Simulation summary

RPBE run on hcp Ho (space group P63/mmc) finished: orientation-averaged shear modulus G = 27.5 GPa, effective isotropic Young modulus Y = 67.3 GPa, effective isotropic Poisson ratio = 0.222, elastic modulus C11 = 77.4 GPa, elastic modulus C12 = 23.3 GPa, elastic modulus C13 = 19.9 GPa [experimental value: shear modulus = 26.7 GPa (low reliability), Young's modulus = 67.1 GPa (hexagonal, 298 K), Poisson's ratio = 0.237 (hcp), C11 = 76.5 GPa (hexagonal, single crystal, 298 K), C12 = 25.6 GPa (295 K, measured values compiled by Hearmon), C13 = 21 GPa (295 K, measured values compiled by Hearmon)]
rev-vdW-DF2 run on wurtzite beryllia (space group No. 186) finished: orientation-averaged shear modulus G = 157 GPa, effective isotropic Young modulus Y = 379 GPa, effective isotropic Poisson ratio = 0.205, elastic modulus C11 = 438 GPa, elastic modulus C12 = 119 GPa, elastic modulus C13 = 83.3 GPa [experimental value: shear modulus = 165 GPa (polycrystal, 293 K), Young's modulus = 345 GPa (ceramic, 99.5% pure), Poisson's ratio = 0.26 (ceramic, 99.5% BeO), C11 = 460.6 GPa (wurtzite, single crystal, 298 K, adiabatic), C12 = 125 GPa (from X-ray data), C13 = 88.48 GPa (single crystal, 300 K)]